DFT results

r2SCAN run on rhombohedral LiAgTa2S6 (space group R3, no. 146) finished: calculated density = 5.599 g/cm^3, avg. NN distance rNN = 2.359 Å, a = 6.368 Å, c = 16.95 Å, S-site bond distance averaged over the first neighbor shell = 2.521 Å
r²SCAN+rVV10 shifted to the HSE06 gap run on monoclinic K3NdAs2S8 (space group C2/c, no. 15) finished: zero-frequency electronic refractive index = 2.11, high-frequency dielectric constant = 4.46, index of refraction at 589 nm = 2.20, long-wavelength refractive-index anisotropy = 0.092, double refraction for 589 nm light = 0.123, νd = 15
r2SCAN run on rhombohedral CdZnSeS (space group R3m, no. 160) finished: formation energy from the elements = -0.79 eV/atom
r2SCAN run on hexagonal vanadium digermanide (space group P6222, no. 180), (0001) surface plane, outermost layer VGe2, subsurface VGe2 finished: shift of the outer V atoms toward the vacuum, relative to the slab midplane = -0.11 Å, shift of the outer Ge atoms toward the vacuum, relative to the slab midplane = 0.14 Å
SCAN run on tetragonal CsMnSb (space group P4/nmm, no. 129) finished: CBM effective mass = 0.28 m_0
r2SCAN run on cubic Ca6SiO8 (space group Fm-3m, no. 225), (100) surface plane (remark: with the NH3 split) finished: adsorption energy E_ads of NH3 on a surface metal or metalloid cation = -0.50 eV
HSE06 run on wurtz-stannite Li2CdSnS4, Sn vacancy (remark: further charges may be stable) finished: (2+/0) defect level above the top of the valence band = 1.68 eV, (2+/0) defect level below the bottom of the conduction band = 1.39 eV, (0/2-) defect level above the top of the valence band = 2.55 eV, (0/2-) defect level below the bottom of the conduction band = 0.52 eV
MS2 run on B2 TiCo (space group Pm-3m) finished: shear modulus (isotropic average) = 94.1 GPa, Young's modulus (isotropic average) = 238 GPa, isotropic Poisson ratio ν = 0.264, stiffness matrix element C11 = 287 GPa, stiffness matrix element C12 = 108 GPa, stiffness matrix element C13 = 108 GPa [experiment: shear modulus = 54 GPa, Young's modulus = 143 GPa, C11 = 203 GPa (rectangular parallelepiped resonance), C12 = 129 GPa (rectangular parallelepiped resonance)]
r²SCAN+rVV10 run on Zn3Al2Te6 (space group R3) finished: volume per atom = 29.9 A^3/atom
r2SCAN run on tetragonal MnRh2Al3 (space group P4/mmm, no. 123), +0.75% isotropic strain within the (001) plane finished: net magnetic moment μ = 0.45 Bohr magnetons per atom
LDA run on tetragonal Cd2SeTe (space group P-4m2, no. 115), under uniaxial strain of +1% in the [100] direction finished: reciprocal of the direction-averaged inverse hole effective mass = 0.106 m_0, energy relative to the unstrained structure = 0.416 meV per atom, uniaxial normal stress (compression negative) = 0.442 GPa
HSE06 run on sapphire (aluminum oxide), Hf substitutional on Al adjacent to a Hf substitutional on Al (remark: shallow levels aren't counted) finished: most positive stable charge state = 2 e
r²SCAN+rVV10 run on triclinic C16H15F3N2S (space group P-1, no. 2) finished: S 3p electron count per atom (filled states) = 4.4, band center ε_3p − E_VBM of occupied S states = -1.12 eV, F 2p electron count per atom (filled states) = 5.1, band center ε_2p − E_VBM of occupied F states = -6.20 eV
r2SCAN run on PuO2 (space group Fm-3m), (110) surface, ending in PuO2 over PuO2 finished: shift of the outer Pu atoms toward the vacuum, relative to the slab midplane = -0.16 Å, shift of the outer O atoms toward the vacuum, relative to the slab midplane = -0.06 Å
r2SCAN run on rhombohedral FrKBr2 (space group R-3m, no. 166) finished: wavenumber of the lowest-lying optical phonon at the Brillouin zone centre (negative if imaginary) = 51.91 1/cm, mean electronic dielectric constant ε∞ = 2.529, n∞ (orientational average) = 1.590, birefringence (ne − no) = 0.013
LDA run on monoclinic BaSrCa4P4 (space group C2/m, no. 12) finished: mixing enthalpy with respect to P-3m1 BaCa2P2 and P-3m1 SrCa2P2 = 6.381 meV per atom
r2SCAN run on monoclinic La8CoRuIr2 (space group P2/m, no. 10), 193Ir Mössbauer spectrum finished: isomer shift at Ir nuclei with respect to a metallic Ir absorber = 3.67 mm/s
r2SCAN run on tetragonal La2CuAu3Zn4 (space group P-4m2, no. 115) finished: N_5d(EF) of La in states/(eV·La atom) = 1.54, N_4f(EF) of La in states/(eV·La atom) = 0.17, N_3d(EF) of Cu in states/(eV·Cu atom) = 0.10, N_5d(EF) of Au in states/(eV·Au atom) = 0.074, N_3d(EF) of Zn in states/(eV·Zn atom) = 0.010
r²SCAN + spin-orbit coupling run on pyrite-type palladium diarsenide (remark: The undoped crystal's own electrons and holes change the coefficient by 10 μV/K or more up to 10²¹ per cm³ at 300 K, up to 10²¹ at 600 K and up to 10²¹ at 900 K, and the second set's often at heavier doping and lower temperature too. Those values hang on the overlap, and on giving electrons and holes the same relaxation time. r2SCAN can close a real gap. HSE06 gives these bands no gap) finished: intrinsic carrier density at 300 K = 3.4e+20 cm⁻³, intrinsic carrier density at 600 K = 4.2e+20 cm⁻³, intrinsic carrier density at 900 K = 5.6e+20 cm⁻³
GAM run on trigonal MgLaNi2Ge2 (space group P-3m1, no. 164), keeping the MgLaNi2Si2 lattice finished: theoretical electronic band gap = 0.00 eV
r²SCAN + spin-orbit coupling run on tetragonal Ca2MnIr4P3 (space group P-4m2, no. 115) finished: Mn orbital magnetic moment (spin quantization axis along c) = 0.049 Bohr magnetons
r²SCAN+rVV10 run on SrLaAuTe3 (space group Pnma) finished: formation energy from the elements = -1.46 eV/atom
r²SCAN+U run on tetragonal MgNi2O4 (space group I41/a, no. 88) finished: thermal expansion coefficient along the a axis at 300 K = 4.7 ppm/K, αb (300 K) = 4.7 ppm/K, lattice thermal expansion coefficient (1/c)(dc/dT) at 300 K = 9.3 ppm/K
r²SCAN+U run on Ba2CeCo2O6 (space group C2/m) finished: avg. Bader vol. (Ba) = 24.2 Å3, avg. Bader vol. (Ce) = 15.7 Å3, avg. Bader vol. (Co) = 12.7 Å3, avg. Bader vol. (O) = 15.2 Å3